{"formula": "CuSe (B18, P63/mmc, 12 atoms per cell)", "source": "measured", "unit cell volume [Å³]": 236.1}
{"formula": "Fe3O4 (magnetite, Fd-3m, 56 atoms per cell, natural mineral from schist)", "source": "measured", "unit cell volume [Å³]": 590.8}
{"formula": "Th (β, bcc, Im-3m, 2 atoms per cell, phase stable above 1360 C)", "source": "measured", "unit cell volume [Å³]": 69.93}
{"formula": "Tl3FeCl5 (I4/mcm, 36 atoms per cell, diffraction)", "source": "measured", "unit cell volume [Å³]": 1040}
{"formula": "MnH20C4S2N2O10 (P-1, 39 atoms per cell, 296 K, diffraction)", "source": "measured", "unit cell volume [Å³]": 339.6}
{"formula": "GdMn6Sn6 (hexagonal HfFe6Ge6 type, P6/mmm, Z = 1, single crystal, single-crystal X-ray diffraction)", "source": "measured", "unit cell volume [Å³]": 240.1}
{"formula": "AgBr (fcc, Fm-3m, 8 atoms per cell)", "source": "measured", "unit cell volume [Å³]": 192.5}
{"formula": "H3C3N4F3 (P21/c, Z = 4, 153 K, diffraction)", "source": "measured", "unit cell volume [Å³]": 558.2}
{"formula": "CuTi2S4 (spinel, Fd-3m, Z = 8)", "source": "measured", "unit cell volume [Å³]": 997}
{"formula": "CoFe (wairauite, Pm-3m, Z = 1)", "source": "measured", "unit cell volume [Å³]": 23.3}
{"formula": "Na5TbMo4O16 (I41/a, Z = 4, diffraction)", "source": "measured", "unit cell volume [Å³]": 1491}
{"formula": "CrSi (cubic B20, P213, 8 atoms per cell, X-ray diffraction)", "source": "measured", "unit cell volume [Å³]": 99.19}
{"formula": "Ta2Al (Nb2Al type, P42/mnm, 30 atoms per cell)", "source": "measured", "unit cell volume [Å³]": 505.4}
{"formula": "TiN (rock salt, Fm-3m, Z = 4, 300 K)", "source": "measured", "unit cell volume [Å³]": 76.23}
{"formula": "V2MgO4 (spinel, Fd-3m, Z = 8)", "source": "measured", "unit cell volume [Å³]": 596.9}
{"formula": "CoSb2O6 (P-31m, 9 atoms per cell, powder XRD)", "source": "measured", "unit cell volume [Å³]": 103.8}